First-principles data

[r2SCAN] intermetallic Ca3La (space group R-3m, #166): distance to the convex hull = 30 meV per atom, cohesive energy (E_coh) = 2.52 eV atom⁻¹, total DOS at the Fermi energy = 0.92 per eV per atom, unrenormalized Sommerfeld coefficient γ0 = 8.64 mJ/(mol K²), crystallographic density Dx = 2.56 g/cm3
[first-order quasi-harmonic phonons in HSE06 (with r2SCAN's k-mesh correction)] orthorhombic GaLaO3 (space group Pnma, #62): HSE06 direction-averaged linear CTE at 300 K = 7.4 10⁻⁶/K, HSE06 mean CLTE, 300 K to 1000 K = 8.8 10⁻⁶/K, Grüneisen γ (300 K, HSE06) = 1.35, (∂P/∂T)_V at 300 K (HSE06) = 3.84 MPa/K, Reuss bulk modulus BR at 300 K (HSE06) = 169.6 GPa, specific heat at constant pressure at 300 K calculated with HSE06 = 102.5 J/(mol K) [lab value: linear thermal expansion coefficient = 10.3 10⁻⁶/K, bulk modulus = 165 GPa (second-order Birch-Murnaghan fit to published V-P data)]
[r2SCAN] intermetallic Zn3Ga4Al (space group R-3m, #166): distance to the convex hull = 180 meV per atom, cohesive energy (E_coh) = 2.24 eV atom⁻¹, total DOS at the Fermi energy = 0.33 per eV per atom, unrenormalized Sommerfeld coefficient γ0 = 6.24 mJ/(mol K²), crystallographic density Dx = 5.99 g/cm3
[PBEsol+DMFT] nickel antimonide Ni8Sb (space group I4/mmm, #139), (001) surface, slab thickness = 5.4 Å: Sommerfeld coefficient γ = 255.96 mJ/(mol K²)
[r2SCAN] strontium magnesium silicide Sr5Mg18Si13 (space group P-62m, #189): distance to the convex hull = 0.0 meV per atom, cohesive energy (E_coh) = 3.12 eV atom⁻¹, total DOS at the Fermi energy = 0.06 per eV per atom, unrenormalized Sommerfeld coefficient γ0 = 5.4 mJ/(mol K²), crystallographic density Dx = 2.62 g/cm3
[PBEsol+DMFT] zirconium molybdenum silicide Zr5MoSi4 (space group P4/m, #83): Sommerfeld coefficient γ = 10.09 mJ/(mol K²)
[r2SCAN] lanthanum manganese tin carbide La21Mn8Sn7C12 (space group Fm-3m, #225): distance to the convex hull = 0.0 meV per atom, cohesive energy (E_coh) = 5.17 eV atom⁻¹, total DOS at the Fermi energy = 0.70 per eV per atom, unrenormalized Sommerfeld coefficient γ0 = 78.7 mJ/(mol K²), crystallographic density Dx = 6.24 g/cm3, energy of formation including the spin-orbit interaction = -0.537 eV atom⁻¹
[r2SCAN] intermetallic Y2Ni3ZnSn4 (space group P-4m2, #115): distance to the convex hull = 53 meV per atom, cohesive energy (E_coh) = 4.15 eV atom⁻¹, total DOS at the Fermi energy = 0.36 per eV per atom, unrenormalized Sommerfeld coefficient γ0 = 8.4 mJ/(mol K²), crystallographic density Dx = 7.58 g/cm3, energy of formation including the spin-orbit interaction = -0.477 eV atom⁻¹
[r2SCAN+rVV10] manganese iridium telluride Mn2IrTe6 (space group P-31m, #162): distance to the convex hull = 34 meV per atom, cohesive energy (E_coh) = 3.64 eV atom⁻¹, total DOS at the Fermi energy = 0.27 per eV per atom, unrenormalized Sommerfeld coefficient γ0 = 5.76 mJ/(mol K²), crystallographic density Dx = 7.64 g/cm3, energy of formation including the spin-orbit interaction = -0.351 eV atom⁻¹
[r2SCAN+U] TiS2O6 (space group P21/c, #14): constant-volume heat capacity (Cv, 50 K) = 27.0 J/(mol K), constant-volume heat capacity (Cv, 100 K) = 65.7 J/(mol K), constant-volume heat capacity (Cv, 200 K) = 120.6 J/(mol K), constant-volume heat capacity (Cv, 298 K) = 153.9 J/(mol K), constant-volume heat capacity (Cv, 600 K) = 198.9 J/(mol K), constant-volume heat capacity (Cv, 1000 K) = 214.2 J/(mol K)
[PBEsol] potassium gold selenide KAuSe (space group Cmcm, #63): lowest zone-center optical phonon frequency (negative if imaginary) = 11.17 1/cm, average linear thermal expansion coefficient at 300 K = 34.62 10⁻⁶/K, Grüneisen parameter at 300 K = 1.089, molar heat capacity at constant pressure and 300 K = 75.18 J/(mol K), S(298.15 K) = 145.98 J/(mol K)
[r2SCAN] yttrium magnesium zirconium oxide Y2MgZrO6 (space group P21/c, #14): constant-volume heat capacity (Cv, 50 K) = 25 J/(mol K), constant-volume heat capacity (Cv, 100 K) = 75 J/(mol K), constant-volume heat capacity (Cv, 200 K) = 156 J/(mol K), constant-volume heat capacity (Cv, 298 K) = 196 J/(mol K), constant-volume heat capacity (Cv, 600 K) = 233 J/(mol K), constant-volume heat capacity (Cv, 1000 K) = 243 J/(mol K)
[r2SCAN] In3Sn5 (space group Pmmm): distance to the convex hull = 146 meV per atom, cohesive energy (E_coh) = 2.79 eV atom⁻¹, total DOS at the Fermi energy = 0.49 per eV per atom, unrenormalized Sommerfeld coefficient γ0 = 9.28 mJ/(mol K²), crystallographic density Dx = 7.22 g/cm3, energy of formation including the spin-orbit interaction = 0.149 eV atom⁻¹
[r2SCAN] AgBO2 (space group I-42d, #122): constant-volume heat capacity (Cv, 50 K) = 14.0 J/(mol K), constant-volume heat capacity (Cv, 100 K) = 28.8 J/(mol K), constant-volume heat capacity (Cv, 200 K) = 50.0 J/(mol K), constant-volume heat capacity (Cv, 298 K) = 66.0 J/(mol K), constant-volume heat capacity (Cv, 600 K) = 87.6 J/(mol K), constant-volume heat capacity (Cv, 1000 K) = 94.8 J/(mol K)
[PBEsol+DMFT] vanadium selenide V9Se8 (space group P1, #1): Sommerfeld coefficient γ = 40.58 mJ/(mol K²)
[r2SCAN] Sc2VGaC (space group P4/mmm): distance to the convex hull = 47 meV per atom, cohesive energy (E_coh) = 5.29 eV atom⁻¹, total DOS at the Fermi energy = 0.29 per eV per atom, unrenormalized Sommerfeld coefficient γ0 = 3.40 mJ/(mol K²), crystallographic density Dx = 4.58 g/cm3